Compound	Symmetry	System	Method	Remark	Result	experimental value
Al2InPAs2	P3m1, trigonal	-2.25% uniaxial strain along [1-100]	PBEsol+D3(BJ)	-	calculated smallest direct gap 0.794 eV	-
ceria (CeO2)	-	-2% biaxial strain in the (001) plane	LAK	-	volume 13 Å³/atom	unstrained CeO2 (Fm-3m): volume = 13.20 Å³/atom (diffraction)
D022 Al3V	-	-	TPSS	doubtful: it includes the strain energy of another functional's geometry	formation energy -0.3 eV/atom	formation enthalpy = -111 kJ/mol (at 298 K, by calorimetry)
BN	F-43m, cubic	at 2 GPa	HSE06@PBE	-	calculated band gap 5.9 eV	BN (zinc blende, F-43m) at ambient pressure: band gap = 6.2 eV (soft x-ray emission spectroscopy)